First-principles data

According to DFT-r2SCAN, Cu5Zn4Ga (space group P4/mmm) has a volumetric mass density of 8.57 g/cm³, a signed distance to the hull of all other phases (positive above) of 28 meV per atom, a cohesive energy (E_coh) of 2.91 eV per atom and a density of states at the Fermi energy of 0.23 per eV per atom. According to DFT-r2SCAN, TiWTc2 (space group F-43m) has a mean atomic volume of 14.9 Å³/atom. According to DFT-r2SCAN, TiMoNi2B2 (space group Pmn21) has an incompressibility of 273 GPa. According to GW (G0W0@PBE), Na3SbS4 (space group I-43m) has a calculated E_g of 3.39 eV. According to r²SCAN+rVV10, Y2GeI2 (space group P-3m1) has a calculated E_g of 0.34 eV. According to r²SCAN+rVV10, calcite-type ScBO3 has a mean atomic volume of 9.9 Å³/atom. Experimentally, ScBO3 (R-3c) has a volume of 9.93 Å³/atom (diffraction). According to DFT-HSE06, La2ScGaO6 (space group R-3) has a calculated minimum direct band gap of 6.35 eV. At the r²SCAN+rVV10 level, Al3RhO6 (space group P-1) shows a volumetric mass density of 5.16 g/cm³ and a cohesive energy (E_coh) of 6.13 eV per atom. At the r²SCANh level, AgTaS3 (space group Cmcm) shows a calculated minimum direct band gap of 0.85 eV, a volumetric mass density of 6.87 g/cm³ and a signed distance to the hull of all other phases (positive above) of 2 meV per atom. Measurements on AgTaS3 (phase not stated) find a density of 6.82 g/cm³ (orthorhombic, layered). At the DFT-PBEsol level, geikielite (MgTiO3) (space group R-3) shows a Hill-averaged shear modulus G_H of 89.96 GPa, a modulus of elasticity (Hill average) of 230.5 GPa, an elastic stiffness coefficient c11 of 331.4 GPa, an elastic stiffness coefficient c12 of 144.7 GPa and an elastic stiffness coefficient c13 of 93.52 GPa. According to DFT-r2SCAN, LaCu (space group Pm-3m) has an E_f of -0.11 eV per atom. According to r²SCAN+D4, Pt2GaI5Cl2 (space group I41) has a volumetric mass density of 5.29 g/cm³ and a signed distance to the hull of all other phases (positive above) of 87 meV per atom. At the DFT-PBEsol level, TiSi2C3 (space group I-4m2) shows an E_f of -0.11 eV per atom. At the DFT-PBEsol level, NaLi2PdH3 (space group P4/mmm) shows a mean atomic volume of 10.8 Å³/atom. According to r²SCAN+rVV10, TlAuTe2 (space group C2/m) has a magnetization M of 0.00 Bohr magnetons per atom. At the DFT-HSE06 level, ZnBe4O5 (space group Pna21) shows a calculated minimum direct band gap of 6.86 eV, a volumetric mass density of 3.94 g/cm³ and a signed distance to the hull of all other phases (positive above) of 41 meV per atom. At the PET-MAD-S 1.6+D3(BJ) (machine-learned potential) level, a sheet of BiSb3Se2Te4 (space group Cm) (2 layers) shows an energy of cleavage of 0.35 J/m^2. At the DFT-HSE06 level, KBaSb (space group P63/mmc) shows a calculated minimum direct band gap of 1.02 eV. According to DFT-r2SCAN, AuVS2 (space group R-3m) (spin-unpolarized) has a volumetric mass density of 7.59 g/cm³, a cohesive energy (E_coh) of 4.23 eV per atom and a density of states at the Fermi energy of 0.469 per eV per atom. At the PBE force theorem, mean field level, Rb2Cr3S4 (space group Cm) (transition: Néel) shows a T_N (MFA, magnetic force theorem) of 919 K. At the DFT-r2SCAN level, MgIn2 (space group I4/mmm) shows a width of the photon-energy range with indefinite permittivity of 0.00 eV, a chroma C* of 0.00, a CIE L* of 96, a redness (a*) of 0.00, a b* color value (+ yellow, − blue) of 0.00 and a smallest eigenvalue of the plasma frequency tensor of 8.19 eV. At the DFT-HSE06 level, beta-SbO2 (space group C2/c) shows a calculated E_g of 3.58 eV. In the lab, SbO2 (phase not stated) shows an optical gap of 2.95 eV (UV spectroscopy). According to DFT-r2SCAN, WVC2 (space group P-3m1) has a mean atomic volume of 9.9 Å³/atom. According to DFT-PBEsol, BaPbZr2O6 (space group Pmm2) has a Hill-averaged shear modulus G_H of 71.73 GPa and a modulus of elasticity (Hill average) of 184.5 GPa. According to r²SCAN+rVV10, NbBS (space group P-3m1) has an E_f of -1.06 eV per atom. At the PET-OMAD-S (machine-learned potential) level, TaW2Mo (space group F-43m) shows a longitudinal wave velocity of the polycrystalline aggregate of 4.831 km/s, a shear sound speed (polycrystalline) of 2.416 km/s and a Debye temperature from elastic constants of 320.2 K. At the DFT-r2SCAN level, HfW3O8 (space group P3m1) shows a volumetric mass density of 10.29 g/cm³, a signed distance to the hull of all other phases (positive above) of 30 meV per atom and a cohesive energy (E_coh) of 6.91 eV per atom. At the PBE+D3(BJ) level, a sheet of W2S3Se (space group Cm) (2 layers) shows an energy of cleavage of 0.59 J/m^2. At the PBEsol, at 300 K with vibrations level, D03 TbMg3 shows a V(300 K) from PBEsol including phonons of 24.30 Å³/atom. Experiment gives it a volume of 24.27 Å³/atom (diffraction). At the DFT-HSE06 level, LiCaP7 (space group P213) shows a calculated minimum direct band gap of 3.37 eV and a volumetric mass density of 2.02 g/cm³. At the DFT-r2SCAN level, LiRhSi (space group Pnma) (spin-unpolarized) shows an E_f of -0.66 eV per atom. According to HSE06+D3, K2TcCl6 (space group Fm-3m) has a calculated minimum direct band gap of 3.23 eV and a volumetric mass density of 2.85 g/cm³.